FeTiTe [F-43m] was studied in r2SCAN (remark: signs depend on the cell's orientation), where its clamped-ion electro-optic coefficient r41 equals 0.43 pm/V.
Al3CrTi4 [P4/mmm] was studied in r2SCAN, where its interband contribution to ε2 at 0.5 eV equals 34, its interband contribution to ε2 at 0.75 eV equals 34, its interband contribution to ε2 at 1 eV equals 33, its interband contribution to ε2 at 1.25 eV equals 33, its interband contribution to ε2 at 1.5 eV equals 30 and its interband contribution to ε2 at 2 eV equals 23.
CdCs3NO5 [P-1] was studied in r2SCAN, where its mean atomic volume equals 22.2 Å³ per atom.
Within r2SCAN+rVV10 shifted to the HSE06 gap, Bi10Ca2O17 [Cm] is found to have a computed absorption onset relative to the band gap of 0.28 eV, a threshold energy for direct absorption of 10 per micrometer of 3.44 eV, a 589 nm absorption coefficient due to k-conserving transitions of 0.00 per μm and a limiting efficiency of a 0.5-micrometre-thick solar cell based on the direct absorption spectrum of 14.3 %.
Within r2SCAN, Ga4La3Rh4 [C2/m] is found to have a reflectance (λ = 450 nm) of 51 %, a reflectance (λ = 550 nm) of 50 %, a reflectance (λ = 633 nm) of 53 % and a reflectance (λ = 650 nm) of 54 %.
Pt5RhZn6 [P2/m] was studied in r2SCAN, where its DOS at EF equals 0.24 per eV per atom.
C2IrU2 [I4/mmm] was studied in PBEsol, where its density of electronic states g(E) within roughly 0.2 eV on either side of the Fermi level equals 1.600 states/eV per atom, its spin polarisation of the electronic states near the Fermi level equals 53.17 % and its maximum spin magnetic moment on a single atom equals 0.571 Bohr magnetons.
a hexagonal Re(10-10)/zircon-type NbBO4(110) junction was studied in r2SCAN+rVV10, where its shortest interatomic distance across the interface equals 2.05 angstrom and its interface dipole barrier equals -1.62 eV.
InMn2O6Sc [R3] was studied in r2SCAN+U, where its 300 K effective density of valence-band states NV equals 7.7e+19 cm⁻³, its splitting between the top valence band and the next same-spin band equals 0.19 eV and its energy distance to the opposite-spin VBM equals 2.04 eV.
ordered CuInSe1.5S0.5 [C2] (4 GPa) was studied in PBEsol (remark: without LO-TO splitting), where its highest Γ-point phonon frequency equals 329 cm⁻¹.
Within DD-RSH-CAM with spin-orbit coupling, Al2BeGeN4 [I-42m] is found to have a computed DD-RSH-CAM direct–fundamental gap difference Eg,dir − Eg of 0.00 eV.
Gd3NbO7 [C2221] was studied in r2SCAN, where its average on-site harmonic force constant for gadolinium equals 208 N/m, its average on-site harmonic force constant for niobium equals 443 N/m and its average on-site harmonic force constant for oxygen equals 180 N/m.
Within r2SCAN + SOC, mobile electrons in α-vanadium pentoxide [Pmmn] is found to have a Seebeck coefficient (1e+18 cm⁻³ doping, 300 K) of -638 μV/K, a Seebeck coefficient (1e+19 cm⁻³ doping, 300 K) of -440 μV/K, a Seebeck coefficient (1e+20 cm⁻³ doping, 300 K) of -247 μV/K and a Seebeck coefficient (1e+21 cm⁻³ doping, 300 K) of -90 μV/K.
Cl_Se in AsGeSe [C2/m] was studied in r2SCAN+rVV10 with HSE06 band edges (remark: further charges may be stable), where its charge-state transition level (1+/1−) referenced to the VBM equals 0.62 eV and its charge-state transition level (1+/1−) under the CBM equals 0.46 eV.
Within r2SCAN, Ba5ZrN4F2 [Amm2] is found to have an EFG Vzz (Zr) of 0.22 ×10²¹ V/m², a ηQ(Zr) of 0.89, a Zr NQCC (absolute value) of 0.917 MHz, a highest Zr NQR frequency of 0.247 MHz, an EFG Vzz (F) of -0.23 ×10²¹ V/m² and a ηQ(F) of 0.97.
Within r2SCAN+U, the (0001) surface of hematite (ferric oxide) (Fe-terminated, with 3 O beneath, from the bulk band edges) is found to have an E_vac − E_VBM of 5.38 eV. Experimentally, Fe2O3 (hematite (alpha, corundum type), R-3c) has a surface ionisation energy of 6.6 eV (film, photoelectron spectroscopy).
Within HSE06, AgCdNaO4Sn [I-4] is found to have a lowest Γ-point phonon frequency excluding acoustic modes (imaginary reported as negative) of 53.30 cm⁻¹.
Within SCAN, Au4B [R-3m] (remark: doubtful: it includes the strain energy of another functional's geometry) is found to have a ΔHf of 0.23 eV per atom.
Within r2SCAN, CrPt8Zn2 [C2/m] is found to have a modulus of the Cr atomic spin moment with SO coupling of 3.14 Bohr magnetons.
Mo3Co4Sn2 [P-3m1] was studied in HSE06, where its mean atomic volume equals 14.6 Å³ per atom.
Th2Pd2In [P4/mbm] was studied in r2SCAN, where its width of the hyperbolic frequency range equals 0.00 eV and its interband ε2 averaged over 800–2500 nm equals 41.
UO2Br2·3H2O [P21/c] was studied in r2SCAN+rVV10, where its hole effective mass along a* equals 30 mₑ and its mh* along b equals 32 mₑ.
Within r2SCAN, Cu3Ti [Pmmn] is found to have a titanium 3d density of states at the Fermi energy per eV per titanium atom of 1.61 and a copper 3d density of states at the Fermi energy per eV per copper atom of 0.13.
FeIr3 [Pmmm] was studied in r2SCAN, where its DOS at EF equals 0.87 per eV per atom.
Within PBEsol, Ta3NbW4 [Pmmm] is found to have a density of electronic states g(E) within roughly 0.4 eV on either side of the Fermi level of 0.733 states/eV per atom, a Voigt–Reuss–Hill shear modulus of 79.08 GPa, a Young's modulus (Voigt–Reuss–Hill average) of 215.4 GPa and a Poisson's ratio (Hill) of 0.362.
Within PBEsol, BiF6K2Rb [R3] (+2% isotropic strain within the (11-20) plane) is found to have a lowest Γ-point phonon frequency excluding acoustic modes (imaginary reported as negative) of 74.48 cm⁻¹, an average electronic part of the relative permittivity of 2.174 and a n∞ (orientational average) of 1.474.
Ti3VZn4 [Pmmm] was studied in r2SCAN, where its DOS at EF equals 0.47 per eV per atom.
Within r2SCAN+rVV10, C18H18GeSn [P-1] is found to have a hole mass mh at 10° off the b-axis of 5.2 mₑ, an effective mass of holes at an angle of 7° to [1−11] of 15 mₑ and an effective mass of holes at an angle of 11° to [10−1] of 25 mₑ.
Within r2SCAN, LaNO2Zr [Pmma] is found to have a mean atomic volume of 14.4 Å³ per atom.
Within r2SCAN+U, a Ni9O10Zn(10-1) slab [P-1] (terminated by 2 O (out of Ni2O2), with 2 Ni (out of Ni2O2), Ni2O2 and ZnNiO2 beneath, from the bulk band edges) is found to have a CBM depth below vacuum of 3.95 eV.
Within r2SCAN, demicheleite-(Br) (bismuth sulfobromide) is found to have a ΔHf of -0.64 eV per atom. When BiSBr (Pnma) is measured, the formation enthalpy is -168.2 kJ/mol (powder, 298 K, decomposition pressure measurements).
Within HSE06 + SOC, holes in K2Li(NH2)3 [P42/m] (remark: The holes are so heavy that they may hop rather than move in bands, which the calculation assumes) is found to have a Seebeck coefficient (1e+18 cm⁻³ doping, 900 K) of 851 μV/K, a Seebeck coefficient (1e+19 cm⁻³ doping, 900 K) of 653 μV/K, a Seebeck coefficient (1e+20 cm⁻³ doping, 900 K) of 454 μV/K and a Seebeck coefficient (1e+21 cm⁻³ doping, 900 K) of 255 μV/K.